Computed values

A H interstitial in L12 LaPd<sub>3</sub> was studied in r2SCAN, where its E<sub>bind</sub> (single H interstitial) equals 0.19 eV, its volume change on inserting one H atom equals 3.8 Å³ and its M<sub>tot</sub>(host cell + one H atom) − M<sub>tot</sub>(host cell) equals 0.00 μ_B. Within r2SCAN+rVV10, LiGa3SnP4 in R3m is found to have an enthalpy of formation of -0.45 eV atom⁻¹. The (110) surface of Ti<sub>2</sub>TaZn in P4/mmm (film thickness 6.8 Å) was studied in PBEsol (remark: doubtful: the cells may differ in a second way, such as a distortion that only some of them made, so their differences needn't come from the stated change), where its DOS within ~0.2 eV of E<sub>F</sub> equals 1.132 states/eV per atom. The (100) surface of Ba<sub>4</sub>SrCa<sub>4</sub> in I4/mmm (terminated by Ba over 2 Ca) was studied in r2SCAN, where its mean in-plane tensile surface stress equals 0.1 N/m. WO<sub>3</sub> in Cmcm was studied in r2SCAN shifted to the HSE06 gap, where its refractive index for 589 nm light polarised parallel to the a-axis equals 2.36, its index of refraction along b at a wavelength of 589 nm equals 2.22 and its real part of the refractive index for E ∥ c at 589 nm equals 2.42. Experiment gives WO3 (P21/c) a refractive index of 2.5 (single crystal, 298 K, mean of principal indices, modified Chaulnes method). C<sub>12</sub>H<sub>16</sub>K<sub>2</sub>N<sub>12</sub>O<sub>16</sub>Zn in C2/m was studied in r2SCAN+rVV10, where its E<sub>hull</sub> equals 0.0 meV/atom, its cohesion energy equals 4.90 eV atom⁻¹ and its crystal density equals 2.17 g/cc. Na incorporated on the Ca sublattice in cotunnite-type CaH<sub>2</sub> in Pnma (at the allowed chemical potentials that minimize its formation energy) was studied in r2SCAN with HSE06 band edges, where its formation energy with the Fermi level at midgap equals 1.62 eV. Within HSE06, Li<sub>2</sub>UO<sub>4</sub> in I4/mmm is found to have a calculated electronic band gap of 4.13 eV. In<sub>x</sub>Ga<sub>1−x</sub>As (x = 0.9375)/In<sub>0.3125</sub>Al<sub>0.5</sub>Ga<sub>0.1875</sub>As<sub>0.625</sub>Sb<sub>0.375</sub> on In<sub>0.75</sub>Al<sub>0.25</sub>As(001) was studied in HSE06 + spin-orbit coupling, where its E<sub>c</sub>(In<sub>0.3125</sub>Al<sub>0.5</sub>Ga<sub>0.1875</sub>As<sub>0.625</sub>Sb<sub>0.375</sub>) - E<sub>c</sub>(In<sub>0.9375</sub>Ga<sub>0.0625</sub>As) equals 0.830 eV, its E<sub>v</sub>(In<sub>0.9375</sub>Ga<sub>0.0625</sub>As) - E<sub>v</sub>(In<sub>0.3125</sub>Al<sub>0.5</sub>Ga<sub>0.1875</sub>As<sub>0.625</sub>Sb<sub>0.375</sub>) equals -0.0331 eV, its calculated energy gap of In<sub>0.9375</sub>Ga<sub>0.0625</sub>As equals 0.333 eV and its calculated energy gap of In<sub>0.3125</sub>Al<sub>0.5</sub>Ga<sub>0.1875</sub>As<sub>0.625</sub>Sb<sub>0.375</sub> equals 1.13 eV. SiAs4Se4 in P-3m1 was studied in Meep, on r2SCAN+D4, where its wire-grid polarizer extinction ratio at 193 nm equals 10.9 dB and its transmission of the wire grid at 193 nm equals 25 %. Within LDA+U, C<sub>10</sub>H<sub>10</sub>FeN<sub>4</sub>O<sub>10</sub> in P-1 (P = 1.5 GPa) is found to have a net magnetic moment μ of 0.11 Bohr magnetons per atom. Within r2SCAN, L21 Ru<sub>2</sub>FeSn is found to have an imaginary dielectric function ε<sub>2</sub> (interband only) at 0.5 eV of 15, an imaginary dielectric function ε<sub>2</sub> (interband only) at 0.75 eV of 12, an imaginary dielectric function ε<sub>2</sub> (interband only) at 1 eV of 11, an imaginary dielectric function ε<sub>2</sub> (interband only) at 1.25 eV of 11, an imaginary dielectric function ε<sub>2</sub> (interband only) at 1.5 eV of 25 and an imaginary dielectric function ε<sub>2</sub> (interband only) at 2 eV of 28. Hf<sub>2</sub>Nb<sub>2</sub>C<sub>2</sub>SeS in P3m1 (2:2 superlattice) was studied in PBEsol, where its calculated electronic band gap equals 0.00 eV. Holes in BaTaSe3 in P63/mmc was studied in r2SCAN + spin-orbit coupling (remark: The undoped crystal's own electrons and holes change the coefficient by 10 μV/K or more up to 10²¹ per cm³ at 300 K, up to 10²¹ at 600 K and up to 10²¹ at 900 K, and the second set's often at heavier doping and lower temperature too. Those values, of which some even have their sign reversed, hang on the overlap, and on giving electrons and holes the same relaxation time. r2SCAN can close a real gap), where its maximum S²σ/τ at 300 K equals 0.090 ×10¹⁰ W/(m K² s), its maximum S²σ/τ at 600 K equals 0.19 ×10¹⁰ W/(m K² s) and its maximum S²σ/τ at 900 K equals 0.10 ×10¹⁰ W/(m K² s). K<sub>2</sub>PrZr(PO<sub>4</sub>)<sub>3</sub> in P2<sub>1</sub>3 was studied in r2SCAN shifted to the HSE06 gap, where its photon energy at which the direct absorption coefficient reaches 10 μm⁻¹ equals 6.63 eV, its direct absorption coefficient at 589 nm equals 0.00 per μm and its theoretical maximum power conversion efficiency of a 0.5 μm thick solar cell from direct absorption equals 0.0 %. HgWS<sub>2</sub> in R3m was studied in r2SCAN+rVV10, where its net magnetic moment μ equals 0.00 Bohr magnetons per atom. Within r2SCAN with HSE06 band edges, Li incorporated on the Be sublattice in Be<sub>2</sub>TeS in I-42d (at the allowed chemical potentials that minimize its formation energy) (remark: further charges may be stable) is found to have a formation energy at the VBM for charge state 0 of 1.20 eV and a formation energy at the VBM for charge state -1 of 1.95 eV. amorphous 76.4SiO<sub>2</sub>–12.4B<sub>2</sub>O<sub>3</sub>–11.2MgO (mol%) was studied in r2SCAN+rVV10 (remark: a learned potential made the glass), where its mass per unit volume equals 2.231 g/cc, its Young's modulus of elasticity equals 54.741 GPa, its cation coordination number (mean) equals 3.793, its average bond distance equals 1.617 angstrom and its energy of formation from the elements equals -2.862 eV atom⁻¹. Within r2SCAN + spin-orbit coupling, tetradymite Bi<sub>2</sub>Te<sub>2</sub>S (remark: The undoped crystal's own electrons and holes change the coefficient by 10 μV/K or more up to 10¹⁸ per cm³ at 300 K, up to 10¹⁹ at 600 K and up to 10²⁰ at 900 K, and the second set's often at heavier doping and lower temperature too. Those values, of which some even have their sign reversed, hang on the gap, and on giving electrons and holes the same relaxation time. r2SCAN usually makes a gap too narrow. HSE06 gives these bands a gap of 0.18 eV) is found to have an undoped electrical conductivity over relaxation time along the a axis at 300 K of 0.067 ×10¹⁸ per Ω m s, an undoped electrical conductivity over relaxation time along the a axis at 600 K of 1.1 ×10¹⁸ per Ω m s, an undoped electrical conductivity over relaxation time along the a axis at 900 K of 3.4 ×10¹⁸ per Ω m s, a relaxation-time-normalized electrical conductivity of the undoped crystal parallel to the c axis at 300 K of 0.012 ×10¹⁸ per Ω m s and a relaxation-time-normalized electrical conductivity of the undoped crystal parallel to the c axis at 900 K of 0.62 ×10¹⁸ per Ω m s. Sb incorporated on the Ge sublattice in SnGe<sub>3</sub>O<sub>8</sub> in Immm (4f (0.25, 0.5, 0), growth limit minimizing the defect's ΔH<sub>f</sub>) was studied in r2SCAN with HSE06 band edges (remark: further charges may be stable), where its formation energy with the Fermi level at midgap equals -0.82 eV. Within PBEsol+SOC, Au<sub>5</sub>Tl in Cmmm is found to have a DOS within ~0.2 eV of E<sub>F</sub> of 0.321 states/eV per atom. Within r2SCAN+rVV10, BaCaAuBi in F-43m is found to have a 6p-projected electron count per Bi site in the occupied bands of 4.7 and an occupied Bi 6p band center relative to the valence band maximum of -1.58 eV. Within r2SCAN+rVV10, MnSe<sub>2</sub> in P6<sub>3</sub>/mmc (remark: not the ground state) is found to have a volume of 21.2 Å³/atom. Experimentally, MnSe2 (Pa-3) has a volume of 22.02 Å³/atom (diffraction). Cs<sub>5</sub>BaTaP<sub>4</sub> in Cc was studied in r2SCAN+rVV10, where its electric field gradient V<sub>zz</sub> at Ba equals -13.4 ×10²¹ V/m², its Ba-site field-gradient asymmetry parameter equals 0.48, its magnitude of C<sub>Q</sub>(Ba) equals 76.2 MHz, its maximum barium nuclear quadrupole resonance (NQR) frequency equals 39.5 MHz, its electric field gradient V<sub>zz</sub> at Ta equals -3.86 ×10²¹ V/m² and its Ta-site field-gradient asymmetry parameter equals 0.84. YMoN2 in Pnma was studied in r2SCAN, where its enthalpy of formation equals -1.31 eV atom⁻¹. Within r2SCAN+U and HSE06, ZnMnF<sub>5</sub> in C2/c is found to have a clamped-ion dielectric permittivity ε(∞) of 2.40, a lattice contribution to the static dielectric constant of 5.49, a real part of the refractive index of 1.55, a linear birefringence of 0.116, a sub-bandgap reflectance of 0.046 and an electronic polarizability of 6.71 Å³ per formula unit. YCrMoO<sub>6</sub> in P-31c was studied in r2SCAN + spin-orbit coupling, where its magneto-crystalline anisotropy energy density K<sub>MCA</sub> equals 0.034 MJ/m³, its E<sub>MAE</sub> equals 0.023 meV per magnetic atom and its μ₀M_spin equals 0.32 T. Ca2PdP3 in P21/c was studied in r2SCAN, where its worst-axis ρ<sub>0λ</sub> equals 75.5 ×10⁻¹⁶ Ω m². Within HSE06, the Cl–vacancy complex (Cl<sub>O</sub>–V<sub>O</sub>) in zincite (ZnO) (remark: shallow levels aren't counted) is found to have a highest charge state in which the defect is stable of 3 e and a lower limit of the stable charge-state range of 1 e. Within r2SCAN, Rb<sub>2</sub>Mg<sub>3</sub>F<sub>8</sub> in C2/m is found to have an electron effective mass m* of 0.58 m0. Holes in Cs3As5O9 in P31m was studied in r2SCAN + spin-orbit coupling, where its maximum S²σ/τ at 300 K equals 11 ×10¹⁰ W/(m K² s), its maximum S²σ/τ at 600 K equals 11 ×10¹⁰ W/(m K² s) and its maximum S²σ/τ at 900 K equals 9.3 ×10¹⁰ W/(m K² s). CaMn<sub>3</sub>Sn<sub>4</sub>O<sub>12</sub> in Im-3 was studied in r2SCAN+U, where its band-gap shift per unit pressure equals 22.9 meV/GPa, its calculated hydrostatic deformation potential of the gap (dE_g/dlnV) equals -4.26 eV, its calculated direct-gap volume deformation potential a<sub>V</sub> equals -4.23 eV, its volume scaling exponent of the magnetic moment equals 0.03 and its bulk modulus under hydrostatic loading equals 186 GPa.